Computed values

CuNbO$_{3}$ [C2/m, No. 12]; r²SCAN+rVV10; atomic volume 13.3 Å^3/atom; vs lab value: volume = 13.54 Å³/atom (diffraction)
K$_{3}$LaBr$_{6}$ [C2/m, No. 12]; HSE; calculated smallest direct gap 5.591 eV
BaSe$_{2}$Mo$_{2}$O$_{11}$ [Cmc2$_{1}$, No. 36]; PET-MAD-S 1.6 (machine-learned potential); atomic volume 15.4 Å^3/atom
Ge4S7O [P1]; GGA-PBEsol; lowest Γ-point phonon frequency excluding acoustic modes (imaginary reported as negative) 46.51 cm^-1
RaCd2As2 [P-3m1], (11-20) surface, 4.5 Å film; HSE; E$_{vac}$ − E$_{CBM}$ 2.75 eV
MnGeAs2 [I-42d]; r²SCAN0; calculated minimum direct band gap 2.70 eV
rhombohedral perovskite potassium niobate, biaxial ε$_{∥}$ = -2%, (11$\bar{2}$0) plane; GGA-PBEsol; lowest Γ-point phonon frequency excluding acoustic modes (imaginary reported as negative) 94.97 cm^-1; direction-averaged optical dielectric constant 5.701; direction-averaged n(0) 2.388; vs lab value: unstrained KNbO3 (Amm2): electronic permittivity = 4.69, refractive index = 2.2912 (single crystal, at 600 nm)
KSrAsO$_{4}$·8H$_{2}$O [I4$_{1}$md, No. 109]; r²SCAN + spin-orbit coupling; VB spin splitting 0.00 meV; SOC-induced conduction-band spin splitting 0.00 meV
Ag$_{8}$Al [I4/mmm, No. 139]; GGA-PBEsol (remark: doubtful); near-Fermi-level density of states (DOS, window half-width ≈ 0.2 eV) 0.305 states/eV per atom
Ti2VC3 [I4/mmm], (100) surface, 7.5 Å film; GGA-PBEsol; surface formation energy 3.66 J/m^2
YCuZn [Pnma, No. 62]; r²SCAN; ΔE$_{f}$ -0.35 eV/atom
Rb$_{2}$Li$_{4}$Br$_{5}$Cl [C2, No. 5]; GGA-PBEsol; direction-averaged optical dielectric constant 2.976; direction-averaged n(0) 1.725
ZrAuIn$_{2}$ [P4/mmm, No. 123]; MACE-MPA-0 (machine-learned potential); elastic modulus C$_{44}$ 57.58 GPa; Poisson's ratio from the Hill-averaged bulk and shear moduli 0.302; isotropic aggregate V$_{P}$ 3.909 km s⁻¹; polycrystalline shear wave velocity 2.082 km s⁻¹; θ$_{D}$^el 250.9 K
Sc$_{2}$Fe$_{3}$Si [P6$_{3}$/mmc, No. 194]; r²SCAN; ΔE$_{f}$ -0.43 eV/atom
Al2O3, W migration by the interstitial mechanism, corundum, charge +2, unpaired electrons: 2; RPA+ on HSE06's orbitals (remark: 1 of the search's elastic bands or relaxations gave no result, which could hide a lower path; this method missed its lab check); E$_{mig}$ for diffusion along [0 0 1] 3.93 eV
bilayer with hafnium trisulfide on top of indium monoselenide; r²SCAN+rVV10 with HSE06 band edges; conduction band discontinuity ΔE$_{c}$ (positive if higher in HfS$_{3}$) -0.538 eV
Ca2Lu2O5 [P4/mmm]; LDA (remark: doubtful); harmonic average of the effective mass of holes over crystal directions 1.636 m_0
CsNa2CuCl4 [Cmcm]; r²SCAN+rVV10; E$_{hull}$ 30 meV atom⁻¹; crystal binding energy relative to isolated atoms 3.35 eV/atom; D$_{calc}$ 3.21 g/cm^3
Pd$_{2}$AgAu$_{5}$ [Pbam, No. 55]; r²SCAN; reflectivity for light of wavelength 450 nm 53 %; reflectivity for light of wavelength 550 nm 51 %; reflectivity for light of wavelength 633 nm 61 %; reflectivity for light of wavelength 650 nm 62 %
SrCaMgAsP [Cmc2$_{1}$, No. 36], for T = 300 K; r²SCAN+rVV10; lattice thermal conductivity (k$_{L}$) 3.0 W/(m·K); κ$_{L}$ (isotopically pure) 3.0 W/(m·K); κ$_{ph}$ with boundary scattering for 100 nm grains 2.0 W/(m·K); thermal diffusivity α (lattice only) 2.0 mm²/s; heat capacity at constant volume (C$_{v}$) 1.52 MJ/(m³ K); anharmonic phonon linewidth as a percentage of phonon frequency (weighted by heat capacity) 1.5
ScUF$_{6}$ [Fm$\bar{3}$m, No. 225]; r²SCAN+U shifted to the HSE06 gap; direct optical absorption coefficient α at λ = 589 nm 0.00 per μm; maximum theoretical PV efficiency for a 0.5-micrometer-thick absorber (direct absorption only) 7.9 %
Ca5Pd6P6 [Pmma]; r²SCAN; 3d-projected local density of states at the Fermi level per eV per calcium atom 0.19; 4d-projected local density of states at the Fermi level per eV per palladium atom 0.29; 3p-projected local density of states at the Fermi level per eV per phosphorus atom 0.42
Cs$_{3}$Pu(PO$_{4}$)$_{2}$ [C2/m, No. 12]; r²SCAN+U; average Cs Bader charge 0.87 e; average Pu Bader charge 2.26 e; average P Bader charge 3.85 e; average O Bader charge -1.57 e
HfVAl$_{6}$ [P4/mmm, No. 123]; r²SCAN; μ_V 0.14 μ_B
titanium monosulfide [P$\bar{6}$m2, No. 187], (11$\bar{2}$2)-oriented surface; r²SCAN; vacuum work function 3.07 eV
Cd$_{4}$Te$_{2}$SeS [I$\bar{4}$2m, No. 121]; r²SCAN; shear modulus G 15 GPa; Young's modulus E 40 GPa
zircon-type lutetium phosphate [I4$_{1}$/amd, No. 141]; r²SCAN, Reuss's bound at 300 K; bulk modulus B$_{0}$ 152 GPa; vs lab value: bulk modulus = 184 GPa (powder, high-pressure X-ray diffraction)
W2Ni5Pt5 [C2/m]; r²SCAN; Drude plasma energy ħΩ_p 2.72 eV; √⟨v_F²⟩ 2.21 ×10⁵ m/s; ρ$_{0λ}$ product 17.1 ×10⁻¹⁶ Ω m²; lowest plasma frequency ω$_{p}$ 2.34 eV; maximum plasma frequency 2.91 eV; resistivity scaling figure of merit ρλ for the best axis 15.4 ×10⁻¹⁶ Ω m²
Ge$_{5}$SSe$_{2}$Te$_{2}$ [R3m, No. 160], biaxial ε$_{∥}$ = -1%, (0001) plane; HSE; calculated smallest direct gap 0.816 eV; E(ε) − E(0) 1.503 meV atom⁻¹; mean biaxial stress (tension positive) -0.981 GPa
Ge$_{6}$SiTe$_{7}$ [R$\bar{3}$, No. 148]; r²SCAN+rVV10; net magnetization 0.00 μB per atom
SrNiAl$_{2}$ [R$\bar{3}$m, No. 166], Ga at the Al position (Ga$_{Al}$), substituted fraction x = 1/16; GGA-PBEsol; ΔE$_{sub}$ -0.22 eV
La$_{2}$AlSb$_{4}$ [P$\bar{4}$m2, No. 115]; r²SCAN+rVV10; C$_{11}$ 107 GPa; C$_{12}$ 49.3 GPa; C$_{13}$ 41.9 GPa; C$_{33}$ 71.0 GPa; C$_{44}$ 41.1 GPa; C$_{66}$ 47.2 GPa